Computed values

- ordered Zr0.5Ti0.5RuN2 [Pmmm]: SevenNet-l3i5 (machine-learned potential) E_form -0.48 eV per atom
- VIrCuGa [F-43m]: r²SCAN mean Bader effective charge Q_B of V 1.20 e, mean Bader effective charge Q_B of Ir -1.56 e, mean Bader effective charge Q_B of Cu -0.07 e, mean Bader effective charge Q_B of Ga 0.42 e
- CuGaCl4 [P-42c]: r²SCAN shear modulus G 7.4 GPa, Young's modulus E 19.0 GPa, Poisson ratio 0.28, crystallographic density D_x 3.05 g/cm3, bulk modulus 12.8 GPa, A_U 1.5
- SrAl4O7 [C2/c], O 1s core level: HSE06 VBM-referenced binding energy (BE) 527.60 eV
- Ti2HfMoC4 [C2/m]: PET-OMAD-S (machine-learned potential) bulk elastic modulus 249 GPa
- PbHfO3 [Pnma]: r²SCAN calculated band gap 3.10 eV [expt.: PbHfO3 (perovskite, Pbam): band gap = 3.4 eV (optical measurement)]
- Rb3OF [C2/c]: r2SCAN+rVV10 NN Rb–O separation 2.64 Å, NN Rb–F separation 2.70 Å
- Ba5(O2)(PO4)3 [P63/m]: r²SCAN electric field gradient V_zz at P 0.44 ×10²¹ V/m², EFG asymmetry (P) 0.01
- CaFe6Ge6 [Immm]: r²SCAN electric field gradient V_zz at Ca -0.44 ×10²¹ V/m², EFG asymmetry (Ca) 0.67, absolute value of eQV_zz/h at the calcium nucleus 0.432 MHz, maximum calcium nuclear quadrupole resonance (NQR) frequency 0.088 MHz
- CuMoO4-III [P-1]: r²SCAN effective mass of holes at 23° to the a-axis 1.9 m₀, m_h* (16° from c*) 4.7 m₀, hole effective mass m_h* at 23° from the b* axis 9.7 m₀
- C18H8Mn2O6 [P2_1/c]: r2SCAN+rVV10 E_form -0.24 eV per atom
- Ni5Cu2Zn2 [C2/m]: r²SCAN C46 0.0 GPa